Zr2Ni2Sn in P4/mbm | r2SCAN | pressure coefficient of the highest-frequency mode 2.7 cm-1/GPa | mode Grüneisen parameter γ(ω_max) 1.54 | lowest mode Grüneisen parameter γi, excluding modes below 50 cm-1 1.2 | incompressibility 145 GPa
CoSn2 in I4/mcm | r2SCAN | pressure coefficient of the highest-frequency mode 5.2 cm-1/GPa | mode Grüneisen parameter γ(ω_max) 2.41 | lowest mode Grüneisen parameter γi, excluding modes below 50 cm-1 1.4 | incompressibility 105 GPa
YB2C2 in P4/mbm | r2SCAN | pressure coefficient of the highest-frequency mode 6.3 cm-1/GPa | mode Grüneisen parameter γ(ω_max) 0.76 | lowest mode Grüneisen parameter γi, excluding modes below 50 cm-1 0.06 | incompressibility 162 GPa [experiment: bulk modulus = 116 GPa (polycrystal)]
apatite Ca5(PO4)3F | r2SCAN | pressure coefficient of the highest-frequency mode 4.5 cm-1/GPa | mode Grüneisen parameter γ(ω_max) 0.37 | lowest mode Grüneisen parameter γi, excluding modes below 50 cm-1 -3.1 | incompressibility 94 GPa [experiment: bulk modulus = 94 GPa (apatite, powder, natural mineral, isotropic compact, extrapolated from high pressure to full density, ultrasonic wave propagation)]
PtF4 in Fdd2 | r2SCAN | pressure coefficient of the highest-frequency mode 0.0 cm-1/GPa | mode Grüneisen parameter γ(ω_max) 0.00 | lowest mode Grüneisen parameter γi, excluding modes below 50 cm-1 0.0 | incompressibility 36 GPa
V3Ga2N in P4132 | r2SCAN | pressure coefficient of the highest-frequency mode 5.1 cm-1/GPa | mode Grüneisen parameter γ(ω_max) 1.78 | lowest mode Grüneisen parameter γi, excluding modes below 50 cm-1 1.2 | incompressibility 214 GPa
MnCl2·2H2O in C2/m | r2SCAN+U+rVV10 | pressure coefficient of the highest-frequency mode -12.8 cm-1/GPa | mode Grüneisen parameter γ(ω_max) -0.08 | lowest mode Grüneisen parameter γi, excluding modes below 50 cm-1 -0.18 | incompressibility 24 GPa
γ-MoNi3 | r2SCAN | pressure coefficient of the highest-frequency mode 2.5 cm-1/GPa | mode Grüneisen parameter γ(ω_max) 2.33 | lowest mode Grüneisen parameter γi, excluding modes below 50 cm-1 1.4 | incompressibility 255 GPa
Cu2CdSiTeS3 in Cm | r2SCAN | pressure coefficient of the highest-frequency mode 8.5 cm-1/GPa | mode Grüneisen parameter γ(ω_max) 1.26 | lowest mode Grüneisen parameter γi, excluding modes below 50 cm-1 -1.7 | incompressibility 71 GPa
YCo(CN)6 in P63/mmc | r2SCAN | pressure coefficient of the highest-frequency mode 13.3 cm-1/GPa | mode Grüneisen parameter γ(ω_max) 0.32 | lowest mode Grüneisen parameter γi, excluding modes below 50 cm-1 -21.2 | incompressibility 55 GPa
AgScO2 in P63/mmc | r2SCAN | pressure coefficient of the highest-frequency mode 6.2 cm-1/GPa | mode Grüneisen parameter γ(ω_max) 1.22 | lowest mode Grüneisen parameter γi, excluding modes below 50 cm-1 -1.0 | incompressibility 133 GPa
Mg2Cu in Fddd | r2SCAN | pressure coefficient of the highest-frequency mode 5.6 cm-1/GPa | mode Grüneisen parameter γ(ω_max) 1.27 | lowest mode Grüneisen parameter γi, excluding modes below 50 cm-1 0.9 | incompressibility 62 GPa
α-Al2O3 in R-3c | r2SCAN | pressure coefficient of the highest-frequency mode 3.9 cm-1/GPa | mode Grüneisen parameter γ(ω_max) 1.32 | lowest mode Grüneisen parameter γi, excluding modes below 50 cm-1 0.93 | incompressibility 256 GPa [experiment: bulk modulus = 257 GPa (corundum, 298 K, isothermal, K' fixed at 4)]
SrAs3 in C2/m | r2SCAN+rVV10 | pressure coefficient of the highest-frequency mode 3.1 cm-1/GPa | mode Grüneisen parameter γ(ω_max) 0.56 | lowest mode Grüneisen parameter γi, excluding modes below 50 cm-1 -0.3 | incompressibility 45 GPa
monoclinic double perovskite Sr2CoWO6 | r2SCAN+U | pressure coefficient of the highest-frequency mode 5.3 cm-1/GPa | mode Grüneisen parameter γ(ω_max) 0.95 | lowest mode Grüneisen parameter γi, excluding modes below 50 cm-1 -0.5 | incompressibility 149 GPa
WGe2 in I4/mmm | r2SCAN | pressure coefficient of the highest-frequency mode 2.1 cm-1/GPa | mode Grüneisen parameter γ(ω_max) 1.49 | lowest mode Grüneisen parameter γi, excluding modes below 50 cm-1 1.49 | incompressibility 190 GPa